Zr2Ga (I4/mcm) | DFT (r2SCAN) | calculated band gap 0.00 eV [lab value: band gap = 0 eV (C16, a metal, no gap)]
Na3Ag3MgBr8 (R-3m) | hybrid DFT (HSE06) | calculated band gap 3.81 eV
Cd2HgBe2Se5 (R3m), on the lattice of Cd2HgBe2S5 | hybrid DFT (HSE06) | calculated band gap 1.67 eV
Cd0.364Mg0.636Se (P63mc), random alloy | hybrid DFT (HSE06) | calculated band gap 2.80 eV
Ag2Sr2TeSeF2 (P4mm, no. 99) | hybrid DFT (HSE06) | calculated band gap 1.93 eV
Ag2LuLiP2 (P-3m1, no. 164), in the LiLaAg2P2 lattice | vdW-DF2 (remark: doubtful: the gap is so narrow that the bands may be crossed or inverted) | calculated band gap 0.14 eV
Cr2As (P4/nmm, no. 129) | r2SCAN+rVV10 | calculated band gap 0.00 eV
BaNb2O11P2 (R-3m, no. 166) | DFT (r2SCAN) | calculated band gap 2.51 eV [lab value: band gap = 3.55 eV (powder, UV/Vis spectroscopy)]
UK2O2S2 (C2/m, no. 12) | hybrid DFT (HSE06) | calculated band gap 2.65 eV
CoPd4Zn (P4/mmm), at 3 GPa | PBEsol+SOC | calculated band gap 0.00 eV
K2TeI6 (P21/c) | hybrid DFT (HSE06) | calculated band gap 2.17 eV [lab value: optical gap = 1.38 eV (optical)]
PuCuBaSe4 (P21/m, no. 11) | r2SCAN+rVV10 | calculated band gap 0.00 eV
Tm3Al5O12 (Ia-3d) | DD-RSH-CAM (remark: 4f levels left out) | calculated band gap 8.40 eV
K4NpO5 (P-1) | r2SCAN+U | calculated band gap 2.70 eV
Pt2Rh2NiCo4 (C2/m, no. 12) | hybrid DFT (HSE06) | calculated band gap 0.00 eV
Bi2Pt2Pd3 (C2/m, no. 12) | DFT (r2SCAN) | calculated band gap 0.00 eV